First-principles data

Q: What does r²SCAN+D3(BJ) give for Rh₃In₂S₂ shandite?
A: The volume is 17.5 Å³/atom.

Task: estimate the r2SCAN result for orthorhombic Sr₃MgGeP₄ in P2₁2₁2₁, orthorhombic.
Answer: volume 25.3 Å³/atom

Task: estimate the r²SCAN+U result for rhombohedral YBiCr₂O₆ in R3, rhombohedral.
Answer: volume 11.5 Å³/atom

Task: estimate the r2SCAN result for hexagonal YZrB₄ in P6/mmm, hexagonal.
Answer: volume 11.1 Å³/atom

Q: What does r2SCAN give for Ir7Pt in Fmm2 (+1.5% uniaxial strain along [001])?
A: The volume is 14.6 Å³/atom.

Q: What does PBEsol give for rhombohedral KLaS₂ in R-3m, rhombohedral?
A: The volume is 28.2 Å³/atom.
In the lab, it shows a volume of 28.79 Å³/atom (300 K, diffraction).

Task: estimate the r2SCAN result for OsTc3N2 in P63/mmc.
Answer: volume 11.1 Å³/atom

Q: What does PBEsol give for monoclinic Mn₂Fe₂PdCo in P2/m, monoclinic (remark: doubtful)?
A: The volume is 11.0 Å³/atom.

Task: estimate the r2SCAN result for Ti2NiAg in P4mm.
Answer: volume 15.1 Å³/atom

Q: What does PET-MAD-S 1.6 (machine-learned potential) give for tetragonal Cu₂Ag₂Al in I4/mmm, tetragonal?
A: The volume is 14.4 Å³/atom.

Task: estimate the vdW-DF2 result for tetragonal Lu₄Ir₂AgAuC₂ in I4/mmm, tetragonal.
Answer: volume 19.7 Å³/atom

Task: estimate the MACE-MPA-0 (machine-learned potential) result for rhombohedral CdHgSTe in R3m, rhombohedral.
Answer: volume 31.7 Å³/atom

Q: What does r2SCAN give for tetragonal MgZrSb in I4/mmm, tetragonal?
A: The volume is 23.5 Å³/atom.

Task: estimate the SOGGA11 result for tetragonal Co₂B in I4/mcm, tetragonal.
Answer: volume 9.1 Å³/atom
In experiments on it, the volume is 8.85 Å³/atom (diffraction).

Q: What does r2SCAN give for hexagonal KCd₅ in P6/mmm, hexagonal (NSP calculation)?
A: The volume is 26.0 Å³/atom.

Task: estimate the optB86b-vdW result for rhombohedral Y₈C₃N in R-3m, rhombohedral.
Answer: volume 21.9 Å³/atom